{"compound": "Li2Pt3", "space_group": "No. 164", "method": "PBEsol", "remark": "without LO-TO splitting", "maximum zone-center phonon frequency (no LO-TO splitting) [1/cm]": 465}
{"compound": "ZrO2", "space_group": "P42/nmc", "system": "+2% biaxial strain in the (100) plane", "method": "PBEsol", "remark": "without LO-TO splitting", "maximum zone-center phonon frequency (no LO-TO splitting) [1/cm]": 636, "experimental value": "unstrained ZrO2 (tetragonal, P42/nmc): highest zone-centre phonon 648 cm⁻¹ (powder, Raman spectroscopy)"}
{"compound": "Sc4SiSe3", "space_group": "No. 65", "method": "PET-OMat-S (machine-learned potential)", "remark": "without LO-TO splitting", "maximum zone-center phonon frequency (no LO-TO splitting) [1/cm]": 352}
{"compound": "Hg3Cd3Se5Te", "space_group": "No. 156", "system": "-1.5% biaxial strain in the (10-10) plane, other dimensions held", "method": "PBEsol", "remark": "without LO-TO splitting", "maximum zone-center phonon frequency (no LO-TO splitting) [1/cm]": 195}
{"compound": "AuSrBaP", "space_group": "No. 216", "method": "r2SCAN+rVV10", "remark": "without LO-TO splitting", "maximum zone-center phonon frequency (no LO-TO splitting) [1/cm]": 154}
{"compound": "Bi2Sc3Se", "space_group": "No. 71", "system": "on the lattice of Sc3Sb2Se", "method": "r2SCAN", "remark": "without LO-TO splitting", "maximum zone-center phonon frequency (no LO-TO splitting) [1/cm]": 242}
{"compound": "thortveitite-type V2Cd2O7", "method": "HSE06", "remark": "without LO-TO splitting", "maximum zone-center phonon frequency (no LO-TO splitting) [1/cm]": 957}
{"compound": "LiAg9", "space_group": "No. 83", "method": "SevenNet-0 (machine-learned potential)", "remark": "without LO-TO splitting", "maximum zone-center phonon frequency (no LO-TO splitting) [1/cm]": 272}
{"compound": "Zn2STe", "space_group": "No. 160", "method": "Stillinger-Weber (force field)", "remark": "without LO-TO splitting", "maximum zone-center phonon frequency (no LO-TO splitting) [1/cm]": 438}
{"compound": "AlN", "space_group": "No. 216", "system": "-1.5% uniaxial strain along [111]", "method": "r2SCAN", "remark": "without LO-TO splitting", "maximum zone-center phonon frequency (no LO-TO splitting) [1/cm]": 687, "experimental value": "AlN (F-43m): highest zone-centre phonon 646 cm⁻¹ (film, infrared spectroscopic ellipsometry)"}
{"compound": "palmierite-type V2Ba3O8", "method": "MS2", "remark": "without LO-TO splitting", "maximum zone-center phonon frequency (no LO-TO splitting) [1/cm]": 868}
{"compound": "MoNbSi2", "space_group": "No. 156", "method": "PET-OMat-S (machine-learned potential)", "remark": "without LO-TO splitting", "maximum zone-center phonon frequency (no LO-TO splitting) [1/cm]": 436}